magnesium iridium aluminum silicide (Mg$_2$Ir$_4$AlSi$_3$) [P$\bar{4}$m2] | r2SCAN | bulk modulus K 176 GPa
intermetallic PdCu$_2$Zn$_3$ [P4/mmm] | r2SCAN | volume-specific absorption cross-section σ$_{abs}$/V of a small sphere in H₂O (400–700 nm) 30 μm²/μm³ | volume-specific absorption cross-section σ$_{abs}$/V of a small sphere in H₂O (700–1350 nm) 1.5 μm²/μm³
lanthanum copper sulfide (LaCu$_3$S$_3$) [R$\bar{3}$] | r2SCAN | modulus of the copper nuclear quadrupole coupling e²Qq/h 9.72 MHz | highest ν$_{NQR}$(Cu) 4.87 MHz | main component V$_{zz}$ of the EFG tensor at S 1.18 ×10²¹ V/m² | (V$_{xx}$ − V$_{yy}$)/V$_{zz}$ at the S site 0.65 | modulus of the sulfur nuclear quadrupole coupling e²Qq/h 1.99 MHz | highest ν$_{NQR}$(S) 1.06 MHz
amorphous Si92B8 oxynitride with 61% N | r2SCAN+rVV10 (remark: a learned potential made the glass) | mass per unit volume 2.822 g/cm^3 | tensile modulus 183.444 GPa | mean coordination of the cations 3.946 | mean bond length 1.688 Å | ΔE$_f$ -1.672 eV per atom
intermetallic AgAuAl [Cmcm] | r2SCAN | D(E$_F$) with spin-orbit interaction 0.23 per eV per atom
PtZnAu2 [I4/mmm] | WC (remark: doubtful: it includes the strain energy of another functional's geometry) | mixing energy relative to PtAu$_3$ and PtZn$_3$ in the P4/mmm structure -153.6 meV atom⁻¹
calcium tantalum oxide (Ca$_5$Ta$_4$O$_{15}$) [P$\bar{3}$c1] | r2SCAN | conduction-band effective mass 1.60 mₑ
3R-MoS2 [R3m], S on Mo's site | r2SCAN+rVV10 with HSE06 band edges | no. of unpaired e⁻ (charge 0) 0.00 | no. of unpaired e⁻ (charge -1) 1 | no. of unpaired e⁻ (charge -2) 0.00
uranium nickel silicide (UNi$_5$Si$_3$) [Pnma] | r2SCAN | 6d-projected electron count per U site in the occupied bands 3.2 | normalized first moment of the occupied U 6d projected density of states about E$_F$ -3.56 eV | 5f-projected electron count per U site in the occupied bands 2.9 | normalized first moment of the occupied U 5f projected density of states about E$_F$ -0.86 eV | 3d-projected electron count per Ni site in the occupied bands 8.9 | normalized first moment of the occupied Ni 3d projected density of states about E$_F$ -2.40 eV
iron technetium oxide (FeTc$_2$O$_8$) [C2/m] | r2SCAN+rVV10 | iron site moment 3.59 μ_B | technetium site moment -0.06 μ_B
GaBP2 [Cmmm] | r2SCAN-L | hole effective mass (harmonic mean over directions) 0.359 mₑ | mixing energy relative to GaP and BP in the P42/mnm structure 145.0 meV atom⁻¹
epsilon-trinickel nitride | r2SCAN | volumetric expansion from zero-point vibrations relative to the static lattice 0.67 % of volume | V(300 K) 9.71 Å3/atom | density at 300 K 8.12 g/cm^3 | bulk modulus K$_0$ in the static approximation 219 GPa | bulk modulus B at 0 K 212 GPa | bulk modulus B at 300 K 207 GPa [expt.: Ni3N (hexagonal, P6322): density = 7.66 g/cm³]
ruthenium silicide (Ru$_2$Si) [Cm] | r2SCAN | unscreened plasma frequency 3.77 eV | RMS Fermi velocity 3.36 ×10⁵ m/s | ρ$_0$ × λ 13.1 ×10⁻¹⁶ Ω m² | min. plasma freq. 2.23 eV | Drude plasma energy (maximum over directions) 5.20 eV | ρλ product along the best axis 7.73 ×10⁻¹⁶ Ω m²
anti-Ruddlesden–Popper Ca4As2O [I4/mmm], temperature: 300 | Boltzmann equation in the hybrid HSE06 | average phonon broadening relative to mode frequency at 300 K from the BTE with the HSE06 hybrid functional 13.66 %
Cu2MgAlS4 [I-42m] | r2SCAN | CIELAB lightness L* 39 | redness (a*) 1 | b* value -10 | chroma C* 10
C$_3$SbTi$_4$ [P6$_3$/mmc], Mössbauer signal from 121Sb nuclei | r2SCAN | δ(Sb) relative to InSb -0.10 mm/s | signed quadrupole coupling constant (QCC) of Sb 11.85 mm/s | main component V$_{zz}$ of the EFG tensor at Sb -27.0 ×10²¹ V/m² | (V$_{xx}$ − V$_{yy}$)/V$_{zz}$ at the Sb site 0.00
intermetallic Sc$_2$CoAl$_8$ [P4/mmm] | r2SCAN | crystal density 3.37 g/cm^3 | energy relative to competing phases 0 meV atom⁻¹ | cohesive energy 4.25 eV per atom | D(E$_F$) 0.32 per eV per atom
rubidium vanadium bromide (RbVBr$_3$), (10$\bar{1}$0) slab, thickness: approx. 13 Å | PBEsol | magnetic moment 0.60 Bohr magnetons per atom
BaSSbTh [P4/nmm] | r2SCAN+rVV10 | enthalpy of formation -1.75 eV per atom
Y2TeSe2 [Immm] | r2SCAN | bulk modulus K 43 GPa
sodium rhodium oxide (Na$_3$RhO$_4$) [P2/c] | r2SCAN | unscreened plasma frequency 1.01 eV | RMS Fermi velocity 1.50 ×10⁵ m/s | ρ$_0$ × λ 80.7 ×10⁻¹⁶ Ω m² | min. plasma freq. 0.04 eV | Drude plasma energy (maximum over directions) 1.66 eV | ρλ product along the best axis 30.6 ×10⁻¹⁶ Ω m²
C$_6$H$_4$Cl$_2$N$_2$NiS [Pmma] | r2SCAN+rVV10 | valence-band density-of-states effective mass 4.0 mₑ | effective valence band density of states (300 K) 2e+20 cm⁻³ | energy separation to the next valence band of the same spin 0.00 eV
ordered In$_{0.25}$Ga$_{0.75}$N [P6$_3$mc] | Boltzmann equation in r2SCAN | r2SCAN BTE coherent share of κ$_{lat}$ at 300 K 0.00 % | lattice thermal conductivity anisotropy ratio κ$_{max}$/κ$_{min}$ at 300 K (BTE, r2SCAN) 1.18 | lattice thermal conductivity along the least conductive direction at 300 K (BTE, r2SCAN) 74.73 W/(m·K) | mean ratio of phonon line width to phonon frequency at 300 K (DFT-BTE, r2SCAN) 0.30 % | lattice thermal conductivity (κ$_{xx}$ + κ$_{yy}$ + κ$_{zz}$)/3 at 300 K in r2SCAN 79.3 W/(m·K) [expt.: In0.25Ga0.75N (alloy, P63mc): thermal conductivity = 2.8 W/(m K) (film, 608 nm, 295 K, time-domain thermoreflectance)]
AgCu$_2$GeS$_4$ [I$\bar{4}$2m] | r2SCAN | imaginary part of the interband dielectric function at 3 eV 2.6 | imaginary part of the interband dielectric function at 5 eV 7.4